Calculated properties

Ra2AcBiO6 in Fm-3m was studied in hybrid DFT (HSE06), where its computed band gap equals 3.56 eV.
Within DFT (PBEsol), CaYPd<sub>4</sub>Au<sub>2</sub> in I4/mmm (wavelength: 633, thickness: 10) is found to have a least plasma energy over polarisations of 4.22 eV, a reflectance at 633 nm of 57 %, a plasmonic quality −ε1/ε2 at 633 nm of 0.00, a lightness L* of 79, a redness a* of 3 and a yellowness b* of 0.00.
Cs<sub>2</sub>MgSe<sub>2</sub> in Ibam was studied in HSEsol, where its computed least direct gap equals 3.56 eV, its density equals 4.11 g/cm³ and its energy above competing phases equals -37 meV/atom.
MoGe2 in Pnma was studied in PET-MAD-S 1.6 (machine-learned potential), where its volume equals 15.6 Å³/atom. In experiments on it, the volume is 15.65 Å³/atom (diffraction).
Within DFT (PBEsol), TaWSi in P3m1 is found to have a lowest optical phonon at the zone centre (negative if imaginary) of 82.52 cm⁻¹.
Within DFT (PBE), Ni<sub>7</sub>Cu<sub>3</sub>Te<sub>2</sub> in P-4m2 is found to have a density of 7.90 g/cm³, an energy above competing phases of 30 meV/atom, a cohesive energy of 4.10 eV/atom and a states at Fermi level of 1.04 per eV per atom.
Cu3Ga in Pm-3m was studied in DFT (r2SCAN), where its density equals 8.91 g/cm³, its cohesive energy equals 3.73 eV/atom and its states at Fermi level equals 0.28 per eV per atom.
Within DFT (PBE), CaC2-type strontium acetylide (uniaxial strain ε = +2% along [110]) is found to have an energy relative to the unstrained cell of 1.709 meV/atom and a uniaxial stress, positive in tension of 1.490 GPa.
Within DFT (r2SCAN), Ce<sub>2</sub>GeO<sub>2</sub> in I4/mmm is found to have a density of 6.56 g/cm³, an energy above competing phases of 39 meV/atom, a cohesive energy of 6.16 eV/atom and a states at Fermi level of 0.44 per eV per atom.
BeZnSe<sub>2</sub> in R3m ((0001)-plane biaxial strain: +1.5%) was studied in DFT (r2SCAN), where its computed band gap equals 2.87 eV.
CsLuTe<sub>2</sub> in P6<sub>3</sub>/mmc was studied in DFT (r2SCAN), where its density equals 6.06 g/cm³, its energy above competing phases equals 18 meV/atom and its cohesive energy equals 3.94 eV/atom.
GdRuB<sub>2</sub> in Pnma was studied in DFT (r2SCAN), where its density equals 9.20 g/cm³, its cohesive energy equals 6.26 eV/atom and its states at Fermi level equals 0.57 per eV per atom.
cubic silicon hexaboride was studied in AM05 (remark: doubtful: the gap is so narrow that the bands may be crossed or inverted), where its computed band gap equals 0.09 eV. When SiB6 (Pnnm) is measured, the band gap is 0.5 eV (approximate).
aluminum orthotantalate in I4<sub>1</sub>md was studied in DD-r2SCANH with spin-orbit coupling, where its computed band gap equals 5.25 eV.
NiRuO4H in Cc was studied in DFT (r2SCAN), where its volume equals 9.0 Å³/atom.
CdZnS<sub>2</sub> in P-4m2 ((001)-plane biaxial strain: -1.2%) was studied in PET-OMAD-S+D3(BJ) (machine-learned potential), where its energy relative to the unstrained cell equals 1.250 meV/atom and its mean in-plane stress, positive in tension equals -0.798 GPa.